{"formula": "K3Ag3As2", "sg": "R-3m", "case": "Si substituting for As, 1 in 8", "xc": "LAK", "theoretical max. energy gap near EF [eV]": 1.107, "theoretical electronic gap between occupied and empty levels [eV]": 0.000}
{"formula": "Sn3ZrS8", "sg": "P3m1, #156", "xc": "HSE06+D3", "theoretical max. energy gap near EF [eV]": 1.921, "theoretical electronic gap between occupied and empty levels [eV]": 1.921}
{"formula": "silicon diselenide", "sg": "P21/c, #14", "case": "Bi_Se (site 2 of 4), 1/16 substitution", "xc": "LDA", "theoretical max. energy gap near EF [eV]": 0.852, "theoretical electronic gap between occupied and empty levels [eV]": 0.166, "expt.": "undoped SiSe2 (phase not stated): band gap = 2.4 eV"}
{"formula": "scheelite-type lutetium orthovanadate", "sg": "I41/a, #88", "case": "Sr_V, 1/8 substitution", "xc": "HISS", "remark": "doubtful", "theoretical max. energy gap near EF [eV]": 2.343, "expt.": "undoped LuVO4 (I41/amd): band gap = 3.8 eV (single crystal)"}
{"formula": "Zn6S5Se", "sg": "Pm, #6", "case": "neutral V_S (site 5 of 5), periodic cell with 24 atoms", "xc": "r²SCAN0", "theoretical max. energy gap near EF [eV]": 3.125, "theoretical electronic gap between occupied and empty levels [eV]": 3.125}
{"formula": "PtK2", "sg": "Fm-3m, #225", "case": "Cs_K, 1/16 substitution", "xc": "r²SCAN", "theoretical max. energy gap near EF [eV]": 1.571, "theoretical electronic gap between occupied and empty levels [eV]": 1.571}
{"formula": "CuKTe", "sg": "P-6m2, #187", "case": "neutral V_Cu, periodic cell with 24 atoms", "xc": "HISS", "remark": "doubtful", "theoretical max. energy gap near EF [eV]": 1.872, "total magnetization of the cell [μB]": 0.000, "maximum local spin moment [μB]": 0.031}
{"formula": "ordered In0.2Ga0.8N", "sg": "Cm, #8", "case": "neutral V_Ga (site 1 of 4), periodic cell with 30 atoms", "xc": "HSE06", "remark": "doubtful", "theoretical max. energy gap near EF [eV]": 0.568, "expt.": "In0.2Ga0.8N (alloy, P63mc): band gap = 2.66 eV (film, 45 nm, band-edge photoluminescence peak)"}